Simulation summary

When PbSn2O6 (space group P42/mnm) is calculated with r²SCAN+rVV10, the density is 7.91 g/cm³, the energy above competing phases is 10 meV/atom and the cohesive energy is 4.65 eV/atom.

We ran r²SCAN+rVV10 on Zr3N3Br2Cl (space group C2/m) and found that its volume is 18 Å³ per atom.

We ran r²SCAN on CeIrPt2 (space group P4/mmm) and found that its density is 17.25 g/cm³, its energy above competing phases is 63 meV/atom, its cohesive energy is 6.44 eV/atom and its states at Fermi level is 0.80 per eV per atom.

We ran r²SCAN+rVV10 on Li2TcI6 (space group C2/m) and found that its density is 4.87 g/cm³, its energy above competing phases is 39 meV/atom and its cohesive energy is 2.75 eV/atom.

We ran r²SCAN on a (001)-oriented surface of Pt4AuInP (space group P4/mmm) (alternative termination) and found that its surface energy is 1.3 J/m².

When AuCu3-type YIn3 ((001) biaxial strain, ε = +1.5%) is calculated with GGA-PBEsol, the volume is 24 Å³ per atom. Experiment gives unstrained YIn3 (Pm-3m) a volume of 24.33 Å³/atom (diffraction).

When LaBiOSe2 (space group P21/m) is calculated with r²SCAN+rVV10, the volume is 25 Å³ per atom.

We ran r²SCAN on TmAg2AsS4 (space group P2) and found that its volume is 21 Å³ per atom.

We ran r²SCAN on AgCu5S4 (space group Cm) and found that its calculated band gap is 0.0 eV.

When Ru2ClF5 (space group C2) is calculated with r²SCAN+rVV10, the largest atomic moment is 0.67 μB, the magnetisation is 0.22 T and the lead of parallel spins over the best other order is 2 meV per magnetic atom.

When Ti2RhCu (space group P4mm) is calculated with GGA-PBEsol, the mean Fermi velocity is 2.563 10⁵ m/s, the shear modulus (Hill average) is 64.00 GPa, the Young's modulus (Hill average) is 170.1 GPa, the elastic constant C11 is 208.6 GPa, the elastic constant C12 is 151.9 GPa and the elastic constant C13 is 137.1 GPa.

When Zr6BSnSi (space group P-62c) is calculated with PET-OMat-S (machine-learned potential), the shear modulus (Hill average) is 62.80 GPa, the Young's modulus (Hill average) is 160.0 GPa, the highest zone-centre vibration of the computed cell is 494.2 cm⁻¹ and the energy relative to the P-6 order is 22.55 meV/atom.

We ran mBJ on rock-salt BaTe (space group Fm-3m) ((110) biaxial strain, ε = -2%) (remark: doubtful) and found that its electron effective mass is 0.42 electron masses.

When RbLiTe (space group P4/nmm) is calculated with GGA-PBE, the calculated least direct gap is 2.27 eV.

When KBa2NPo (space group P4/mmm) is calculated with r²SCAN+rVV10, the volume is 32 Å³ per atom.

When CaFe2AsP (space group P4/mmm) is calculated with GGA-PBEsol, the formation energy is -0.8 eV per atom.

When rutile-type SiO2 (at 8 GPa) is calculated with HSE06@PBE, the calculated smallest direct gap is 7.982 eV. Measurements on SiO2 (P42/mnm) at ambient pressure find an optical gap of 8.75 eV (single crystal, 290 K, optical absorption threshold).

We ran GGA-PBE on rock-salt HfC (space group Fm-3m) and found that its density of states within about 0.2 eV of the Fermi level is 0.137 states/eV per atom.

We ran GGA-PBE on rhombohedral BaTiO3 and found that its calculated band gap is 2.3 eV. In experiments on BaTiO3 (tetragonal perovskite), the band gap is 3.2 eV (approximate value).

We ran r²SCAN+rVV10 on Ta2AsTe2 (space group R-3m) and found that its density is 9.94 g/cm³, its energy above competing phases is 33 meV/atom, its cohesive energy is 5.44 eV/atom and its states at Fermi level is 0.50 per eV per atom.

When CoMnS2 (space group P3m1) is calculated with r²SCAN, the formation energy is -0.8 eV per atom.

We ran r²SCAN+rVV10 on Mg3Hg (space group P63/mmc) and found that its formation energy is -0.1 eV per atom. Experimentally, Mg3Hg (phase not stated) has a formation enthalpy of -84.5 kJ/mol (298 K, Knudsen effusion mass spectrometry).

We ran PBE+D3(BJ) on a 2D sheet of Hf2ZrSe6 (space group C2/m) (thickness of 3 layers) and found that its cleavage energy is 0.5 J/m².

When Pb2CdS3 (space group P-3m1) is calculated with PET-OMAD-S (machine-learned potential), the elastic constant C44 is 32.34 GPa, the Poisson's ratio (Hill average) is 0.334, the longitudinal speed of sound in a polycrystal is 3.566 km/s, the transverse speed of sound in a polycrystal is 1.782 km/s and the elastic Debye temperature is 207.6 K.